First-principles data

SnNiDy [P-62m]
functional: r2SCAN meta-GGA
average volume per atom: 19.6 Å³/atom
observed: SnNiDy (Pnma): volume 20.26 Å³/atom (diffraction)

Ru2Nb2CN2 [Imm2]
functional: DFT (PBEsol)
average volume per atom: 11.1 Å³/atom

LaCu9Zn4 [I4/mcm]
functional: r2SCAN meta-GGA
average volume per atom: 14.1 Å³/atom

Cs2KMoBr6 [Fm-3m]
functional: MACE-MPA-0 (machine-learned potential)
average volume per atom: 39.0 Å³/atom

Zn2Rh3Ca [P6/mmm]
functional: r2SCAN meta-GGA
average volume per atom: 16.8 Å³/atom

BaAl2SiSe6 [P1]
functional: DFT (PBEsol)
average volume per atom: 25.7 Å³/atom

PtSnHfSe6 [P312]
functional: rVV10
average volume per atom: 25.9 Å³/atom

CaIrPt [Imma]
functional: r2SCAN meta-GGA
average volume per atom: 18.2 Å³/atom

Ru2TiO6 [P2_12_12]
functional: r2SCAN meta-GGA
average volume per atom: 10.6 Å³/atom

Al2In4AgLi5Te12 [C2]
functional: r2SCAN meta-GGA
average volume per atom: 32.4 Å³/atom

Pa2Ac2O7 [Fd-3m]
functional: r2SCAN meta-GGA
average volume per atom: 16.5 Å³/atom

C17H17N3O3 [P-1]
functional: r2SCAN+rVV10
average volume per atom: 8.8 Å³/atom

Ga2In2NAs3 [R3m]
functional: r2SCAN meta-GGA
average volume per atom: 22.6 Å³/atom

SnCdGeAsP [P1]
functional: r2SCAN meta-GGA
average volume per atom: 24.1 Å³/atom

Al5CuZr [P4/mmm]
functional: r2SCAN-L
average volume per atom: 16.5 Å³/atom

MgScTi4Ni6 [I4/mmm], -0.8% uniaxial strain along [110]
functional: DFT (PBEsol)
average volume per atom: 13.7 Å³/atom